| compound | space group | case | functional | theoretical bandgap energy [eV] | expt. |
|---|---|---|---|---|---|
| WS2 | P63/mmc | - | LDA (VWN) | 0.8 | band gap = 1.4 eV (layered van der Waals crystal, 300 K, ionic liquid-gated ambipolar transistor transfer curves) |
| Rb₂SbBrCl₄ | I4mm | - | hybrid DFT (HSE06) | 3.9 | - |
| zinc telluride | F4̄3m | +1.6% biaxial strain in the (001) plane | DFT (PBEsol) | 1.1 | unstrained ZnTe (F-43m): band gap = 2.39 eV (2 K) |
| calcium titanate | R3̄ | - | DD-RSH-CAM | 7.0 | CaTiO3 (Pnma): band gap = 3.5 eV (approximate value) |
| TiAgCu2 | I-4m2 | - | DFT (PBE) | 0.0 | - |
| YMn₂GaGe | I4mm | - | DFT (r2SCAN) | 0.0 | - |
| bismuth selenoiodide | Cmc2₁ | - | r²SCAN+rVV10 | 1.7 | BiSeI (Pnma): optical gap = 1.32 eV (light polarised E perpendicular to c) |
| Li₃MgPt₂Ge₂ | R3m | - | DFT (r2SCAN) | 0.0 | - |
| ordered Cs₂Te₀.₅Se₂.₅ | Cm | - | PBE0@PBE | 2.1 | - |
| PdI₃Cl | Cc | - | r²SCAN+rVV10 | 0.2 | - |
| KSn2F5 | P3 | - | hybrid DFT (HSE06) | 3.9 | - |
| NbOBr2 | C2 | - | hybrid DFT (HSE06) | 1.8 | - |